Calculations on C18H8Cl2F3N5O2 in P-1 with r2SCAN+rVV10 yield an energy above the convex hull of 402 meV/atom, an energy of cohesion of 5.20 eV/atom and a density of 1.70 g/cm3.
With r²SCAN, we obtain for Ta3VCr8 in P3m1 a reflectivity at 450 nm of 63 %, a reflectivity at 550 nm of 63 %, a reflectivity at 633 nm of 61 % and a reflectivity at 650 nm of 61 %.
Calculations on Y2Ni2Si2C in C2/m with r²SCAN yield a N(EF) of 0.60 per eV per atom.
With r²SCAN, we obtain for Mg4MnPt15 in P4/mmm an E_form of -0.6 eV/atom.
With HSE12, we obtain for RbLi2Sb in R-3m a CBM effective mass of 0.24 mₑ.
With ensemble Monte Carlo (on r2SCAN's valleys corrected by HSE06), we obtain for Mg3Ga2Se6 in R3 an electron drift velocity at 100 kV/cm of 1.26 10⁷ cm/s.
With rev-vdW-DF2, we obtain for BiSbSe4 in C2/m an electronic density of states near the Fermi level (within about 0.2 eV) of 0.429 states/eV per atom.
Calculations on NaBN2H6 in P21/c with r²SCAN yield a B/G of 2.25, a longitudinal speed of sound of 4.67 km/s, a transverse speed of sound of 2.47 km/s, a mean acoustic wave velocity of 2.76 km/s, a Debye temperature of 396 K and a κph,min of 1.2 W/m·K.
With r²SCAN, we obtain for ScRh2Sb2 in Pmmn a density of 8.38 g/cm3.
With r²SCAN, we obtain for black dioptase (copper(II) metasilicate) (600 K) a heat-carrier mean free path (median) of 31 nm, a κ-weighted median phonon speed of 3.2 km/s and a median lifetime of heat-carrying phonons of 9.0 ps.
Calculations on Li3As (trilithium arsenide) in P6_3/mmc with r²SCAN yield an electron Fröhlich parameter αe of 0.645, a polaron binding energy E_pol (electron) of 27 meV, an electron effective mass including polaronic renormalisation of 0.34 mₑ, a dimensionless Fröhlich hole–phonon coupling constant of 1.10, a polaron binding energy for holes of 46 meV and a polaron-renormalized hole effective mass of 1.3 mₑ.
Calculations on Pd2As2O7 in C2/m with r²SCAN yield a CBM effective mass of 1.30 mₑ.
With PBEsol+DMFT at 600 K with a fixed double counting, paramagnetic, we obtain for Nb2Fe in Pmmm (double counting: fixed, bands: pbesol, kelvin: 600) a PM-state E_gap (DMFT) of 0.0 eV, a DMFT mass enhancement of 1.79, a DMFT electronic specific heat coefficient per formula unit of 16.0 mJ/(mol K²), a largest persistent on-site moment along one axis in the paramagnetic DMFT solution of 0.90 μB and a largest instantaneous local magnetic moment along one axis from DMFT of 1.96 μB.
Calculations on TiTe (titanium(II) telluride) in P-6m2 with r²SCAN yield a N(EF) of 0.25 per eV per atom.
With r²SCAN, we obtain for SrCu2O3 in Cmmm a me* along b of 1.8 mₑ, a me* along a of 2.6 mₑ and an electron effective mass along c of 27 mₑ.
With GGA-PBEsol, we obtain for SnGeSi3 in R3m a lowest q = 0 optical phonon frequency ν_opt (minus sign if imaginary) of 47.51 cm^-1.
With r2SCAN+rVV10, we obtain for Tl3CaPu2Te6 in C2/m a Fermi-level DOS projected onto Te 5p orbitals (per eV per Te atom) of 0.078.
Calculations on the 99Ru Mössbauer spectrum of ordered Sr0.5Ca0.5RuSi2 in Pm with r²SCAN yield an average isomer shift relative to Ru metal of -0.28 mm/s.
Calculations on hexagonal BeO(10-10) grown on hexagonal AlN(10-10) with r2SCAN+rVV10 with HSE06 band edges yield a valence band step from AlN to BeO of -1.86 eV and a conduction band step from AlN to BeO of 2.09 eV.
With GGA-PBEsol, we obtain for La2Zn4AlGa3 in C222 a lowest q = 0 optical phonon frequency ν_opt (minus sign if imaginary) of 61.26 cm^-1.
Calculations on Zr3PtCu2Zn3 in P-62m with PET-OMat-S (machine-learned potential) (remark: doubtful: it relaxed to a cell whose proportions differ from the given one's by over 8%) yield an E_form of -0.4 eV/atom.
With r²SCAN, we obtain for Li3Ga2 in R-3m a Drude plasma frequency calculated with r2SCAN of 5.70 eV, a line resistivity at 8 nm linewidth and 300 K (square cross-section, r2SCAN) of 27.1 micro-ohm cm, an electron-phonon resistivity at 77 K in the Ziman approximation of 1.77 micro-ohm cm, a Drude momentum relaxation time at T = 300 K calculated with r²SCAN of 12.2 fs, a r2SCAN phonon-limited TCR at 300 K of 0.380 % per K and a r2SCAN electrical resistivity anisotropy ratio (max/min) of 1.41.
Calculations on positive charge carriers (holes) in LiGaBr4 (lithium tetrabromogallate) in P2_1/c with r2SCAN with spin–orbit coupling yield a S at carrier concentration 1e+18 cm⁻³ and T = 600 K of 728 μV K⁻¹, a S at carrier concentration 1e+19 cm⁻³ and T = 600 K of 530 μV K⁻¹, a S at carrier concentration 1e+20 cm⁻³ and T = 600 K of 333 μV K⁻¹ and a S at carrier concentration 1e+21 cm⁻³ and T = 600 K of 148 μV K⁻¹.
When Ag3PO4 (P-43n) is measured, the refractive index is 1.975 (powder, at 589 nm, grain immersion in index oils). With r²SCAN, we obtain for Ag3PO4 (silver(I) phosphate) in C2/c a high-frequency dielectric constant of 4.32, an ε0 − ε∞ of 5.03, an optical index n of 2.08, an optical birefringence of 0.028, a sub-gap reflectivity R of 0.123 and a clamped-ion polarisability of 13.9 Å³ per formula unit.
Calculations on ZnSc2O4 in Fd-3m with strained cells' levels (r2SCAN, without spin-orbit coupling) yield a hole deformation potential of 0.9 eV.
Calculations on MoGeSi in Cmmm with DFT-LDA yield an E_form of -0.4 eV/atom.
Calculations on AgSn2Te4 in R-3m with r2SCAN+rVV10 yield a worst-axis resistivity scaling figure of merit ρ0 × λ of 59.2 ×10⁻¹⁶ Ω m².
Calculations on Ti2Mo3 in R-3m (spin-orbit: if heavy) with anisotropic Eliashberg theory in r2SCAN yield an anisotropic Eliashberg Tc with the r2SCAN functional (incl. SOC correction, if any) of 2.5 K.
Calculations on MnP2 in P6/mmm with r²SCAN (remark: not the ground state) yield a cell volume per atom of 15 A^3/atom.
Calculations on Al0.57Mg0.33Si0.1O1.385 glass with r2SCAN+rVV10 (remark: a learned potential made the glass) yield a mean Born charge of Al of 2.66 e, a mean Born charge of Mg of 2.03 e, a mean Born charge of O of -1.80 e and a mean Born charge of Si of 3.08 e.
With r2SCAN+rVV10, we obtain for La2ZnP in Cmcm a 44 component of the elastic stiffness tensor in Voigt notation of 29.2 GPa, a 55 component of the elastic stiffness tensor in Voigt notation of 43.9 GPa and a 66 component of the elastic stiffness tensor in Voigt notation of 20.0 GPa.
With SCAN, we obtain for PbMn2F6 in P-31m a net magnetization of 1.1 μB/atom.